Computed values

| formula | space group | system | functional | remark | result | lab value |
|---|---|---|---|---|---|---|
| VSe2 (vanadium selenide) | P63mc, #186 | - | r²SCAN+D3(BJ) | - | maximum site-projected spin moment 1.083 μB | - |
| Mg2ZnS3 (magnesium zinc sulfide) | Cc, #9 | - | r²SCAN+rVV10 | - | formation energy per atom -1.4 eV atom⁻¹ | - |
| CrPt2Cu | P4/mmm | - | DFT (r2SCAN) | - | avg. Bader charge (Cr) 1.09 e; avg. Bader charge (Pt) -0.69 e; avg. Bader charge (Cu) 0.29 e | - |
| Ta3Ru2Pt intermetallic | Pmma, #51 | - | DFT (r2SCAN) | - | volume 16 A^3/atom | - |
| CaMgP2O7 | P-1, #2 | negative charge carriers (e⁻) | HSE06+SOC | - | thermopower S with 1e+18 carriers/cm³ at 900 K -546 uV/K; thermopower S with 1e+19 carriers/cm³ at 900 K -349 uV/K; thermopower S with 1e+20 carriers/cm³ at 900 K -164 uV/K | - |
| Nb2CP MAX phase(11-20) | - | 6.5 Å thick film | DFT-PBEsol | - | work function 4.2 eV | - |
| NbV3Ru6 | P21/m | - | DFT (r2SCAN) | - | avg. Bader charge (Nb) 1.24 e; avg. Bader charge (V) 1.16 e; avg. Bader charge (Ru) -0.78 e | - |
| VCo | Pm-3m | - | DFT (r2SCAN) | - | density 7.57 g/cc; energy relative to competing phases -48 meV atom⁻¹; E_coh per atom 4.85 eV atom⁻¹; electronic density of states at the Fermi level N(EF) 0.42 per eV per atom | - |
| C12H16Cl2MnN2O3 | P-1, #2 | - | r²SCAN+rVV10 | - | average electron effective mass 11.00 mₑ | - |
| Ni4Co2PdSe12 (nickel cobalt palladium selenide) | C2/m, #12 | - | r²SCAN+rVV10 | - | worst-axis ρ0λ 36.0 ×10⁻¹⁶ Ω m² | - |
| SnMgSSe | - | ultrathin sheet, +2.25% in-plane biaxial strain | WC | doubtful | ionization potential (IP) 5.8 eV | - |
| Cu3V2O8 (copper vanadium oxide) | P21/c, #14 | - | DFT (r2SCAN) | - | average linear thermal expansivity at T = 300 K 10.1 ×10⁻⁶ K⁻¹; mean linear CTE at 300 K (full QHA) 11.2 ×10⁻⁶ K⁻¹; average Gruneisen parameter at 300 K 0.63; isochoric temperature derivative of pressure at 300 K 1.7 MPa/K; ZPE-induced relative change in equilibrium volume 0.52 % of volume; equilibrium volume at 300 K 11.61 A^3/atom | volume = 11.40 Å³/atom (diffraction) |